Computed values

monoclinic Na₂PbHgF₈ (No. 10) by r2SCAN => hole effective mass along [101] 2.0 mₑ, m_h* along b 4.1 mₑ
tetragonal Ba₃PbF₈ (No. 139) by r2SCAN shifted to the HSE06 gap => long-wavelength limit of the optical refractive index n_∞ 1.58, optical dielectric constant 2.51, refractive index at a wavelength of 589 nm 1.60, zero-frequency electronic birefringence Δn(0) 0.000, refractive-index anisotropy at 589 nm 0.000, Abbe no. 59
tetragonal NiAsO₄ (No. 109) by r2SCAN+U shifted to the HSE06 gap => long-wavelength limit of the optical refractive index n_∞ 3.00, optical dielectric constant 8.98, refractive index at a wavelength of 589 nm 4.10, zero-frequency electronic birefringence Δn(0) 0.059, refractive-index anisotropy at 589 nm 0.168, photon energy hν at the 1 per micron onset of direct absorption 1.55 eV
Zn3GaN3 (C2/c) by r2SCAN => formation energy from the elements -0.18 eV atom⁻¹
tetragonal Y₅Co₂Al (No. 140) by r2SCAN => formation energy from the elements -0.15 eV atom⁻¹
Sr5Au2 (C2/c) by r2SCAN (remark: elastically unstable) => elastic stiffness constant C11 26.7 GPa, elastic stiffness constant C12 12.8 GPa, elastic stiffness constant C13 16.7 GPa, elastic stiffness constant C22 37.9 GPa, elastic stiffness constant C23 18.8 GPa, elastic stiffness constant C33 41.7 GPa
orthorhombic Sc₃AsS (No. 62) by r2SCAN (remark: metallic, and in good metals electrons carry most of the heat) => bulk modulus divided by modulus of rigidity 1.55, longitudinal elastic wave velocity (v_l) 6.27 km/s, transverse speed of sound 3.70 km/s, v_m 4.10 km/s, θ_Debye 456 K, minimum lattice contribution to the thermal conductivity 1.1 W m⁻¹ K⁻¹
coesite (SiO2) (C2/c) by DD-r2SCANH => smallest vertical gap relative to the band gap E_g, both from DD-r2SCANH 0.21 eV
orthorhombic AuAsSe (No. 29) by HSE06 => theoretical minimum direct band gap 1.03 eV, theoretical band gap including spin-orbit coupling 0.72 eV, theoretical spin-orbit-corrected direct band-gap energy 0.96 eV
AlₓGa₁₋ₓN (x = 0.125)/InₓAl₁₋ₓN (x = 0.25) heterojunction grown on GaN(0001) by HSE06+SOC => theoretical energy gap of the first layer 3.466 eV, theoretical energy gap of the second layer 3.569 eV
hexagonal AgCoO₂(0001) covered by bct In(101) by r2SCAN+rVV10 with HSE06 band edges (remark: this method failed a lab check: a barrier's change between two metals on one substrate) => Schottky barrier to the conduction band 1.46 eV, Schottky barrier to the valence band 1.34 eV
zinc-blende boron phosphide (No. 216) by r2SCAN => average volume per atom 11.7 Å^3/atom; vs experiment: volume = 11.68 Å³/atom (diffraction)
monoclinic Li₂InSbS₄ (No. 10) by r2SCAN => m_h* along b 0.40 mₑ, hole eff. mass (14° from [101]) 0.55 mₑ, hole eff. mass (14° from [10−1]) 2.1 mₑ
orthorhombic bromosilane (SiH₃Br) (No. 36), at 4 GPa by HSE06+BSE => binding energy E_bind of the lowest momentum-direct exciton 0.661 eV, lowest dipole-allowed exciton energy 5.105 eV, RI at 589 nm (incl. excitons) 2.047
BeZr on top of ZrO₂ by r2SCAN (remark: a learned potential made the glass; this method failed a lab check: effective work function on HfO₂) => effective workfunction Φ_eff 3.689 eV
hexagonal InLuZn (No. 189) by rev-vdW-DF2 => average volume per atom 21.2 Å^3/atom